1. lead aluminate (PbAl2O4) [Ama2]: r2SCAN meta-GGA volume per atom 14.2 Å3/atom; vs experiment: volume = 14.14 Å³/atom (diffraction)
2. PtCo2Hf5 [I4/mcm]: r2SCAN meta-GGA reflectance at a wavelength of 450 nm 52 %, reflectance at a wavelength of 550 nm 56 %, reflectance at a wavelength of 633 nm 58 %, reflectance at a wavelength of 650 nm 58 %
3. gadolinium titanate (Gd2Ti2O7) [Cmc21]: r2SCAN meta-GGA C11 291 GPa, C12 119 GPa, C13 171 GPa, C22 227 GPa, C23 86.0 GPa, C33 184 GPa
4. Sr2SeBr2 [R-3m]: r2SCAN+rVV10 main component V_zz of the EFG tensor at Br -1.89 ×10²¹ V/m², EFG asymmetry (Br) 0.00, magnitude of the Br quadrupole coupling constant 14.1 MHz, maximum bromine nuclear quadrupole resonance (NQR) frequency 7.06 MHz
5. P21/c HfO2(10-1) on Pm-3m NiAl(110): r2SCAN+rVV10 (remark: this method missed its lab check) bulk static ε_r of the film material along the surface normal 16.1, optical permittivity ε_opt of the film material (bulk crystal, along the film normal) 4.43
6. MgIn2S4 [P4122]: r2SCAN meta-GGA ΔE_f -1.04 eV per atom
7. orthorhombic CaSO4(010)/tetragonal Zr3GeO8(001) interface: r2SCAN+rVV10 with HSE06 band edges E_v(CaSO4) - E_v(Zr3GeO8) -0.228 eV, E_c(CaSO4) - E_c(Zr3GeO8) 2.27 eV
8. ordered PbTe0.8S0.2 [R-3m]: r2SCAN+rVV10 formation energy relative to the convex hull 14 meV per atom, cohesive energy E_c 3.37 eV per atom, calculated density 8.09 g/cm3, DFT+SOC formation energy -0.419 eV per atom
9. CuCd2AlSe4 [I-42m]: DFT-LDA (remark: doubtful: it includes the strain energy of another functional's geometry) ΔE_f -0.55 eV per atom
10. C3H3F3NNaO3S [Pnma]: r2SCAN+rVV10 magnitude of the N quadrupole coupling constant 3.44 MHz, maximum nitrogen nuclear quadrupole resonance (NQR) frequency 2.63 MHz, main component V_zz of the EFG tensor at S 2.65 ×10²¹ V/m², EFG asymmetry (S) 0.06, magnitude of the S quadrupole coupling constant 4.45 MHz, maximum sulfur nuclear quadrupole resonance (NQR) frequency 2.23 MHz
11. Mn2V3AlS8 [R-3m]: DFT-LDA net magnetic moment μ 0.28 μB/atom
12. wurtzite-derived WZn3N4: a hybrid's calculation of manganese's light (HSE06 ΔSCF on r2SCAN+U's structure, scaled to measurement) Mn²⁺ emission energy 2.045 eV
13. Y5PSe5 [C2/m]: r2SCAN+rVV10 D(E_F) 0.28 per eV per atom
14. V2PtTe6 [C2/m]: r2SCAN meta-GGA (remark: doubtful: it includes the strain energy of another functional's geometry) ΔE_f -0.38 eV per atom
15. Nb(100)–MoTe2 monolayer interface: r2SCAN+rVV10 (remark: the sheet didn't stay whole) unrelaxed separation energy per unit area 1.95 J m-2, WF of the contact 3.65 eV, change in E_vac after adding the 2D layer 0.627 eV
16. PtNiCaO4 [Imma]: r2SCAN+U C11 180 GPa, C12 79.6 GPa, C13 145 GPa, C22 260 GPa, C23 140 GPa, C33 186 GPa